Computed values

* VNiAs (space group Pnma): r²SCAN density ρ 7.72 g cm⁻³, atomization energy per atom 4.57 eV/atom, total DOS at the Fermi energy 0.41 per eV per atom
* KMgSb (space group P4/nmm): r2SCAN+rVV10 magnetic moment per atom 0.00 μ_B/atom
* orthorhombic GaAl2CrO6 (space group Cmc21): r2SCAN+U maximum magnetic moment on an individual atom 2.40 Bohr magnetons, μ_0M_s 0.00 T, energy advantage of parallel spin alignment over the best alternative arrangement -15 meV per magnetic atom
* rhombohedral CsNa2Cu3As2 (space group R-3m): r2SCAN+rVV10 density ρ 4.62 g cm⁻³, energy above the convex hull of competing phases 9 meV atom⁻¹, atomization energy per atom 3.06 eV/atom
* orthorhombic Pb3S2Se (space group Immm): GGA-PBEsol (remark: without LO-TO splitting) top zone-centre optical mode 203 cm⁻¹
* MgZnAl4O8 (space group F-43m): GGA-PBEsol average high-frequency dielectric constant 3.272
* LiSrF3 (space group Pm-3m): DD-r2SCANH with spin-orbit coupling energy by which the lowest direct gap exceeds the band gap with the DD-r2SCANH functional 0.03 eV
* cubic BaPo (space group F-43m): an optimally tuned hybrid with spin-orbit coupling calculated E_gap 3.02 eV
* triclinic Sr2C3ON4(CO3) (space group P1): r2SCAN+rVV10 density ρ 3.37 g cm⁻³, energy above the convex hull of competing phases 67 meV atom⁻¹, atomization energy per atom 6.01 eV/atom
* rhombohedral Sc2SeTe2 (space group R-3m), atomically thin sheet, 3 layers: PBE+D3(BJ) cleavage energy E_cl 0.51 J/m²
* triclinic MgGa2Br8 (space group P-1): r2SCAN+rVV10 density ρ 4.00 g cm⁻³, energy above the convex hull of competing phases 5 meV atom⁻¹, atomization energy per atom 2.93 eV/atom
* cubic PtGaGe (space group F-43m): r²SCAN flat-surface solar absorptance 35 %, −ε_1/ε_2 at 633 nm 0.40, reflectance R at λ = 633 nm 59 %, light transmittance τ_v of a layer of thickness 10 nm under daylight illumination 30 %
* rhombohedral Ge2P2Se6 (space group R-3): r2SCAN+rVV10 average in-plane hole effective mass 0.69 m0
* hexagonal TiP (space group P63/mmc): r²SCAN atomic volume 15.5 Å^3/atom
* KLi2Bi (space group Fm-3m): r2SCAN with spin-orbit coupling valence-band-edge valley splitting calculated with r²SCAN 0.000 meV
* orthorhombic YNbCo2Ge2Si2 (space group Immm): GGA-PBEsol magnetic moment per atom 0.00 μ_B/atom
* triclinic CsCuSe4 (space group P-1): r²SCAN calculated direct gap E_g^dir 0.66 eV
* tetragonal LaAgAs2 (space group P4/nmm): r²SCAN energy above the convex hull of competing phases 22 meV atom⁻¹, total DOS at the Fermi energy 0.21 per eV per atom
* orthorhombic CsVOF3 (space group Pbam): r2SCAN+U calculated E_gap 2.19 eV
* rhombohedral Cr3MoO6 (space group R-3): r2SCAN+U E_f -2.26 eV/atom
* CuCrO4 (space group Cmcm): r²SCAN calculated direct gap E_g^dir 0.88 eV
* BaPdTe (space group P213): r²SCAN density ρ 6.66 g cm⁻³, energy above the convex hull of competing phases 215 meV atom⁻¹, atomization energy per atom 4.00 eV/atom
* monoclinic Li2MgGeO4 (space group C2/m): GGA-PBEsol (remark: without LO-TO splitting) top zone-centre optical mode 612 cm⁻¹
* orthorhombic SrNiP2 (space group Cmcm): r2SCAN+rVV10 atomic volume 24.0 Å^3/atom
* tetragonal Ba2CrNpO6 (space group P4/mbm): r²SCAN E_f -3.06 eV/atom
* L1₂-ordered AgPd3: r²SCAN (remark: doubtful: it includes the strain energy of another functional's geometry) E_f -0.03 eV/atom
* hexagonal Lu3Pt5Si (space group P-62m): GGA-PBE E_f -1.17 eV/atom
* tetragonal PdPtCuGa (space group P4/nmm): r²SCAN density ρ 13.03 g cm⁻³, energy above the convex hull of competing phases 23 meV atom⁻¹, atomization energy per atom 4.60 eV/atom, total DOS at the Fermi energy 0.30 per eV per atom
* monoclinic Ta2O5 (space group C2/m), +1.6% uniaxial strain along [010], other dimensions held: GGA-PBEsol calculated E_gap 3.08 eV; vs expt.: unstrained Ta2O5 (Amm2): band gap = 4.0 eV (powder, diffuse reflectance)
* rhombohedral PtNiSi4 (space group R-3m): LAK density of electronic states g(E) within roughly 0.2 eV on either side of the Fermi level 0.305 states/eV per atom
* monoclinic RbSnF3 (space group P21/m): HSE calculated direct gap E_g^dir 4.75 eV
* orthorhombic Bi2Se3 (space group Immm): r2SCAN+rVV10 (remark: without LO-TO splitting) top zone-centre optical mode 158 cm⁻¹; vs expt.: Bi2Se3 (rhombohedral, R-3m): highest zone-centre phonon = 174 cm⁻¹ (Raman spectroscopy)